With r2SCAN+rVV10, we obtain for NdTeCl [P4/nmm, No. 129] a heat capacity at 50 K and constant volume of 30.0 J/(mol K), a heat capacity at 100 K and constant volume of 55.2 J/(mol K), a heat capacity at 200 K and constant volume of 68.7 J/(mol K), a heat capacity at 298 K and constant volume of 72.0 J/(mol K), a heat capacity at 600 K and constant volume of 74.1 J/(mol K) and a heat capacity at 1000 K and constant volume of 74.7 J/(mol K).
Calculations on DyCrO$_4$ (dysprosium chromate(V)) [I4$_1$22, No. 98] with r2SCAN+U yield a heat capacity at 50 K and constant volume of 19.2 J/(mol K), a heat capacity at 100 K and constant volume of 52.2 J/(mol K), a heat capacity at 200 K and constant volume of 92.4 J/(mol K), a heat capacity at 298 K and constant volume of 112.8 J/(mol K), a heat capacity at 600 K and constant volume of 136.8 J/(mol K) and a heat capacity at 1000 K and constant volume of 144.6 J/(mol K).
With r2SCAN+rVV10, we obtain for C$_2$H$_4$O$_2$N$_2$ [P2$_1$/c, No. 14] a heat capacity at 50 K and constant volume of 23 J/(mol K), a heat capacity at 100 K and constant volume of 49 J/(mol K), a heat capacity at 200 K and constant volume of 77 J/(mol K), a heat capacity at 298 K and constant volume of 99 J/(mol K), a heat capacity at 600 K and constant volume of 155 J/(mol K) and a heat capacity at 1000 K and constant volume of 195 J/(mol K). Experiment gives C2H4O2N2 (P21/c) a heat capacity of 99.12 J/(mol K) (298.15 K, quoted from NIST WebBook).
Calculations on In2AlMoO6 [R3] with r2SCAN+U yield a heat capacity at 50 K and constant volume of 22 J/(mol K), a heat capacity at 100 K and constant volume of 67 J/(mol K), a heat capacity at 200 K and constant volume of 145 J/(mol K), a heat capacity at 298 K and constant volume of 188 J/(mol K), a heat capacity at 600 K and constant volume of 231 J/(mol K) and a heat capacity at 1000 K and constant volume of 242 J/(mol K).
Calculations on CrW$_2$Te$_2$Se$_4$ [Pc, No. 7] with r2SCAN+rVV10 yield a heat capacity at 50 K and constant volume of 62.1 J/(mol K), a heat capacity at 100 K and constant volume of 138.6 J/(mol K), a heat capacity at 200 K and constant volume of 195.3 J/(mol K), a heat capacity at 298 K and constant volume of 210.6 J/(mol K), a heat capacity at 600 K and constant volume of 220.5 J/(mol K) and a heat capacity at 1000 K and constant volume of 223.2 J/(mol K).
With r2SCAN+rVV10, we obtain for Hg3Te2S [Cmc21] a heat capacity at 50 K and constant volume of 84.0 J/(mol K), a heat capacity at 100 K and constant volume of 119.4 J/(mol K), a heat capacity at 200 K and constant volume of 139.8 J/(mol K), a heat capacity at 298 K and constant volume of 145.2 J/(mol K), a heat capacity at 600 K and constant volume of 148.2 J/(mol K) and a heat capacity at 1000 K and constant volume of 149.4 J/(mol K).
Calculations on intermetallic MgZrIrIn [F$\bar{4}$3m, No. 216] with DFT-r2SCAN yield a heat capacity at 50 K and constant volume of 30.4 J/(mol K), a heat capacity at 100 K and constant volume of 62.8 J/(mol K), a heat capacity at 200 K and constant volume of 86.4 J/(mol K), a heat capacity at 298 K and constant volume of 93.2 J/(mol K), a heat capacity at 600 K and constant volume of 98.0 J/(mol K) and a heat capacity at 1000 K and constant volume of 99.2 J/(mol K).
Calculations on CaBi2O6 [P42/mnm] with DFT-r2SCAN yield a heat capacity at 50 K and constant volume of 34.2 J/(mol K), a heat capacity at 100 K and constant volume of 81.9 J/(mol K), a heat capacity at 200 K and constant volume of 146.7 J/(mol K), a heat capacity at 298 K and constant volume of 180.0 J/(mol K), a heat capacity at 600 K and constant volume of 211.5 J/(mol K) and a heat capacity at 1000 K and constant volume of 219.6 J/(mol K).
Calculations on Tb(SeO$_3$)Cl [Pnma, No. 62] with DFT-r2SCAN yield a heat capacity at 50 K and constant volume of 36.0 J/(mol K), a heat capacity at 100 K and constant volume of 70.2 J/(mol K), a heat capacity at 200 K and constant volume of 103.8 J/(mol K), a heat capacity at 298 K and constant volume of 120.6 J/(mol K), a heat capacity at 600 K and constant volume of 139.8 J/(mol K) and a heat capacity at 1000 K and constant volume of 145.8 J/(mol K).
With DFT-r2SCAN, we obtain for CaNbF6 [P-1] a heat capacity at 50 K and constant volume of 51.2 J/(mol K), a heat capacity at 100 K and constant volume of 102.4 J/(mol K), a heat capacity at 200 K and constant volume of 152.8 J/(mol K), a heat capacity at 298 K and constant volume of 172.8 J/(mol K), a heat capacity at 600 K and constant volume of 192.0 J/(mol K) and a heat capacity at 1000 K and constant volume of 196.8 J/(mol K).
Calculations on Li$_3$BO$_3$ (trilithium borate) [P2$_1$/c, No. 14] with DFT-r2SCAN yield a heat capacity at 50 K and constant volume of 6.3 J/(mol K), a heat capacity at 100 K and constant volume of 30.1 J/(mol K), a heat capacity at 200 K and constant volume of 79.1 J/(mol K), a heat capacity at 298 K and constant volume of 110.6 J/(mol K), a heat capacity at 600 K and constant volume of 149.8 J/(mol K) and a heat capacity at 1000 K and constant volume of 164.5 J/(mol K).
With DFT-r2SCAN, we obtain for the silver copper fluoride AgCu$_2$F$_6$ [C2/m, No. 12] a heat capacity at 50 K and constant volume of 45.9 J/(mol K), a heat capacity at 100 K and constant volume of 107.1 J/(mol K), a heat capacity at 200 K and constant volume of 172.8 J/(mol K), a heat capacity at 298 K and constant volume of 197.1 J/(mol K), a heat capacity at 600 K and constant volume of 216.9 J/(mol K) and a heat capacity at 1000 K and constant volume of 221.4 J/(mol K).
Calculations on the gadolinium zirconium oxide Gd$_4$Zr$_3$O$_{12}$ [P$\bar{1}$, No. 2] with DFT-r2SCAN yield a heat capacity at 50 K and constant volume of 59 J/(mol K), a heat capacity at 100 K and constant volume of 160 J/(mol K), a heat capacity at 200 K and constant volume of 306 J/(mol K), a heat capacity at 298 K and constant volume of 378 J/(mol K), a heat capacity at 600 K and constant volume of 445 J/(mol K) and a heat capacity at 1000 K and constant volume of 464 J/(mol K).
With r2SCAN+rVV10, we obtain for the magnesium zinc telluride MgZnTe$_2$ [I$\bar{4}$2d, No. 122] a heat capacity at 50 K and constant volume of 39.6 J/(mol K), a heat capacity at 100 K and constant volume of 69.2 J/(mol K), a heat capacity at 200 K and constant volume of 89.6 J/(mol K), a heat capacity at 298 K and constant volume of 94.8 J/(mol K), a heat capacity at 600 K and constant volume of 98.4 J/(mol K) and a heat capacity at 1000 K and constant volume of 99.2 J/(mol K).
Calculations on Sr$_6$P$_3$N [R$\bar{3}$, No. 148] with r2SCAN+rVV10 yield a heat capacity at 50 K and constant volume of 83 J/(mol K), a heat capacity at 100 K and constant volume of 162 J/(mol K), a heat capacity at 200 K and constant volume of 219 J/(mol K), a heat capacity at 298 K and constant volume of 235 J/(mol K), a heat capacity at 600 K and constant volume of 246 J/(mol K) and a heat capacity at 1000 K and constant volume of 248 J/(mol K).
With DFT-r2SCAN, we obtain for A15 V3Si [Pm-3n] a heat capacity at 50 K and constant volume of 10.8 J/(mol K), a heat capacity at 100 K and constant volume of 44.0 J/(mol K), a heat capacity at 200 K and constant volume of 78.0 J/(mol K), a heat capacity at 298 K and constant volume of 88.8 J/(mol K), a heat capacity at 600 K and constant volume of 96.8 J/(mol K) and a heat capacity at 1000 K and constant volume of 98.8 J/(mol K). Experiment gives it a heat capacity of 90.8 J/(mol K) (298.15 K).